Ni4ZnAl3 (space group P4/mmm) | r2SCAN | stiffness matrix element C11 213 GPa | stiffness matrix element C12 158 GPa | stiffness matrix element C13 155 GPa | stiffness matrix element C33 212 GPa | stiffness matrix element C44 131 GPa | stiffness matrix element C66 131 GPa
ScAs3O9 (space group Cc), 600 K | r2SCAN | lattice thermal conductivity (κl) along [100] 1.3 W m⁻¹ K⁻¹ | κ_lat (b axis) 1.3 W m⁻¹ K⁻¹ | κ_lat (c axis) 1.2 W m⁻¹ K⁻¹
ordered Mg0.5Hg0.5S (001) surface (space group P-4m2) | r2SCAN (remark: may be polar) | surface energy 1.57 J/m^2
Ba6Sc2Ti4O17 (space group P6_3/mmc) | r2SCAN | computed smallest direct gap 3.08 eV
InPu2Br6 (space group P-31m) | r2SCAN+rVV10 shifted to the HSE06 gap | ordinary refractive index at 589 nm 2.13 | refractive index n in the crystallographic c direction at λ = 589 nm 2.21
NdPS (space group Pnma), 600 K | r2SCAN | frequency below which phonons contribute 50% of κL in 100 nm grains 72 1/cm | frequency below which phonons contribute 90% of κL in 100 nm grains 151 1/cm
Na2H2S (space group C2/c) | G0W0+BSE | binding energy of the first direct exciton 0.701 eV | energy of the first bright exciton 5.341 eV | refractive index at 589 nm including excitonic effects 1.988
Rb6Sn5I6F10 (space group C2/m) | r2SCAN+rVV10 shifted to the HSE06 gap | n∞ 2.04 | optical dielectric constant 4.15 | index of refraction at 589 nm 2.58 | long-wavelength Δn 0.242 | Δn at 589 nm 1.337 | direct-transition absorption onset at α = 1 × 10⁴ cm⁻¹ 2.15 eV
Pm-3m SrMg(110) on Pm-3m TbZn(110) | r2SCAN+rVV10 | W_sep 1.49 J/m^2 | shortest nearest-neighbor distance across the interface 2.87 Å | work function difference (SrMg minus TbZn) -0.72 eV
C-type Lu2Si2O7(010)/rhombohedral RbHoSe2(0001) | r2SCAN+rVV10 with HSE06 band edges (remark: 4f levels left out) | valence band offset of Lu2Si2O7 with respect to RbHoSe2 -2.41 eV | conduction band offset of Lu2Si2O7 with respect to RbHoSe2 1.75 eV
ZnBrCl (space group Pmm2) | r2SCAN+rVV10 | enthalpy of formation -1.21 eV/atom
AgCd2GaS4 (space group Pmn21) | r2SCAN (remark: without LO-TO splitting) | ω_max(Γ) 348 1/cm
Ni2RhBi4 (space group C2/m) | r2SCAN | modulus of rigidity (G) 38.0 GPa | elastic modulus 98.7 GPa | negative ratio of transverse to axial strain 0.30 | density 11.3 g cm⁻³ | bulk modulus 81.2 GPa | universal anisotropy index A^U 0.37
K3Gd(C2O4)3·3H2O (space group P-1) | r2SCAN+rVV10 | energy above the hull (EAH) 50 meV/atom | cohesive energy Ec 5.17 eV/atom | density 2.71 g cm⁻³
amorphous Al63Zr27Hf10 oxide | r2SCAN+rVV10 (remark: a learned potential made the glass) | density 4.75 g cm⁻³
Rb5AuBi2 (space group R-3m) | HSE06 | computed smallest direct gap 1.08 eV | computed energy gap including spin-orbit interaction 0.42 eV | computed smallest direct gap including spin–orbit coupling (SOC) 0.65 eV
Ba2LaRuO6 (space group R-3), -1% uniaxial strain along [11-20] | HSE06 (remark: not the ground state) | minimum optical phonon frequency ω_min at the Γ point (imaginary modes negative) 46.42 1/cm
Sc2NiAl4Si2 (space group I4/mmm) | r2SCAN+rVV10 | density 3.53 g cm⁻³ | ΔE vs. competing phases 7 meV/atom | cohesive energy Ec 4.82 eV/atom | DOS(EF) 0.32 per eV per atom
TiTaCo2Al2 (space group Pm) | MS0 | DOS near EF (about ±0.4 eV) 0.574 states/eV per atom
spinel zinc thiochromite | PBE+D3 (remark: D3 may have made this false) | lattice parameter along the a axis 9.965 Å [observed: a = 9.92 Å (spinel)]
C10H12N4O5 (space group P-1) | r2SCAN+rVV10 shifted to the HSE06 gap | direct-transition absorption onset at α = 1 × 10⁴ cm⁻¹ 5.61 eV | computed excess of the optical onset over the energy gap 0.01 eV | direct-transition absorption onset at α = 10 × 10⁴ cm⁻¹ 5.65 eV | direct absorption coefficient at 589 nm 0.00 per μm | η_max of an ideal 0.5 μm thick solar cell (direct transitions only) 0.0 %
CaMg2Ti2O7 (space group Imm2) | HSE06 | computed smallest direct gap 4.87 eV | computed energy gap including spin-orbit interaction 3.95 eV
YOF (yttrium oxide fluoride) (space group Pbca) | HSE06 | computed VBM–CBM gap 6.63 eV [observed: YOF (R-3m): band gap = 7.2 eV (powder)]
Rb4Ce3ThS8 (space group R-3m) | r2SCAN+rVV10 | Ce 5d PDOS at EF (states/eV/Ce atom) 0.72 | Ce 4f PDOS at EF (states/eV/Ce atom) 1.85 | Th 6d PDOS at EF (states/eV/Th atom) 1.07 | Th 5f PDOS at EF (states/eV/Th atom) 0.20 | S 3p PDOS at EF (states/eV/S atom) 0.048